Calculated properties

SrSi2O5 (Pmn21) by DFT-HSE06 => computed direct gap E_g^dir 6.72 eV
GaAl2As3 (Imm2) by GFN1-xTB (tight binding) => lowest zone-center optical phonon frequency (negative if imaginary) 61.34 cm⁻¹
bcc tungsten, -2% biaxial strain in the (111) plane by DFT-PBE => density of states within about 0.2 eV of the Fermi energy 0.459 states/eV per atom, Fermi-surface average of v_F 8.411 10⁵ m/s, Drude ħω_p (rms average over x, y and z) 8.017 eV, unscreened plasma energy in the basal plane 8.028 eV, c-axis Drude plasma frequency 7.995 eV, directionally averaged resistivity–mean free path product 7.598 10⁻¹⁶ Ω m²; vs measured: W (Im-3m): product of resistivity and mean free path = 10.1 10⁻¹⁶ Ω m² (film, by Fuchs' model, Fuchs-Sondheimer fit of resistivity against thickness); unstrained W (Im-3m): plasma energy = 6.2 eV (295 K, Drude fit), plasma energy = 6.4 eV
SrLa4Ti4O15 (P-3c1, no. 165) by DFT-r2SCAN => K_0 170 GPa
Li2CoMn3O8 (R-3m, no. 166) by DFT (HSE06) => HSE06 band gap before the G0W0 quasiparticle correction 1.92 eV
titanium(III) phosphate (TiPO4) (Cmcm, no. 63), germanium substitutional on phosphorus, 16.7% Ge by DFT-PBEsol => density of states within about 0.4 eV of the Fermi energy 0.224 states/eV per atom
HfZrNb2N4 (I-4m2, no. 119) by DFT-PBEsol => lowest zone-center optical phonon frequency (negative if imaginary) 114.6 cm⁻¹
LaMgGa (P-62m, no. 189) by DFT-r2SCAN => V/N 25.6 Å3/atom; vs measured: volume = 25.56 Å³/atom (diffraction)
TlSn4SbO12 (P2_12_12, no. 18) by DFT-r2SCAN => magnetic moment per atom 0.00 Bohr magnetons per atom
NiRuF6 (R-3, no. 148) by r2SCAN+U => formation enthalpy -2.12 eV/atom
BaAg2SnTe4 (I222, no. 23) by r2SCAN+rVV10 => formation enthalpy -0.63 eV/atom
alpha-aluminum, +1% biaxial strain in the (110) plane by PBE+D3(BJ) => density of states within about 0.2 eV of the Fermi energy 0.397 states/eV per atom, Fermi-surface average of v_F 14.38 10⁵ m/s, Drude ħω_p (rms average over x, y and z) 12.39 eV, directionally averaged resistivity–mean free path product 5.059 10⁻¹⁶ Ω m²; vs measured: unstrained Al (Fm-3m): plasma energy = 14.98 eV, product of resistivity and mean free path = 7.6 10⁻¹⁶ Ω m² (single crystal, by Fuchs' model, residual resistivity against thickness)